First-principles data

MoCr2Si6 (No. 21) by r2SCAN meta-GGA → bulk modulus 215 GPa
L12 TiAl3 (Pm-3m) by r2SCAN meta-GGA → bulk modulus 116 GPa; vs experiment: TiAl3 (I4/mmm): bulk modulus 97 GPa (ultrasonic pulse echo)
Ti4VFe (C2/m) by r2SCAN meta-GGA → bulk modulus 114 GPa
ZrIrAuZn (No. 119) by PET-OMat-S (machine-learned potential) → bulk modulus 159 GPa
Ti3NbMn4 (No. 47) by r2SCAN meta-GGA → bulk modulus 125 GPa
SrAuIn4 (Cmcm) by r2SCAN meta-GGA → bulk modulus 52 GPa
TaNb7N4 (No. 156) by MACE-MPA-0 (machine-learned potential) → bulk modulus 246 GPa
Y2WCrSi2C (No. 8) by r2SCAN meta-GGA → bulk modulus 134 GPa
Y2PtTe (No. 166) by r2SCAN+rVV10 → bulk modulus 73 GPa
LaSc2Si4 (No. 71) by r2SCAN meta-GGA → bulk modulus 98 GPa
PaTaO5 (No. 15) by r2SCAN meta-GGA → bulk modulus 206 GPa
Ti4NbN5 (No. 12) by r2SCAN meta-GGA → bulk modulus 301 GPa
Tb2OS2 (No. 14) by r2SCAN meta-GGA → bulk modulus 98 GPa
Y3NiZn2Al3 (No. 189) by r2SCAN meta-GGA → bulk modulus 85 GPa
LaNi4Ir (No. 65) by r2SCAN meta-GGA → bulk modulus 160 GPa
Sr5AgGa2 (No. 140) by r2SCAN meta-GGA → bulk modulus 24 GPa
W2Be3Si (No. 166) by r2SCAN meta-GGA → bulk modulus 239 GPa
NaAg2 (No. 227) by r2SCAN meta-GGA → bulk modulus 54 GPa
HfTa3SiB3O16 (No. 115) by r2SCAN meta-GGA → bulk modulus 284 GPa
Y6As2P3Se (No. 12) by r2SCAN meta-GGA → bulk modulus 87 GPa
Sr2Au3P (No. 69) by r2SCAN meta-GGA → bulk modulus 64 GPa
rock-salt PbTe by revTPSS → bulk modulus 41 GPa; vs experiment: bulk modulus 41 GPa (rock-salt)
chalcopyrite ZnSiAs2 (No. 122) by r2SCAN+rVV10 → bulk modulus 80 GPa
Cu(SeO2)2(AsF6)2 (No. 5) by r2SCAN meta-GGA → bulk modulus 18 GPa
3C-GaP by r2SCAN+rVV10 → bulk modulus 90 GPa; vs experiment: bulk modulus 88.8 GPa (single crystal, 300 K, from single-crystal elastic constants)
MnSn(BO3)2 (No. 148) by r2SCAN+U → bulk modulus 153 GPa
clinopyroxene NaInGe2O6 by r2SCAN meta-GGA → bulk modulus 86 GPa
PdTeSe (No. 156) by r2SCAN+rVV10 → bulk modulus 68 GPa
CuMn2V3(PO4)6 (No. 1) by r2SCAN+U → bulk modulus 130 GPa
LaMgGa2Al (No. 119) by r2SCAN meta-GGA → bulk modulus 69 GPa
Sr5Rh14B10 (No. 69) by r2SCAN meta-GGA → bulk modulus 183 GPa
Tl2AgI3 (No. 148) by r2SCAN+rVV10 → bulk modulus 22 GPa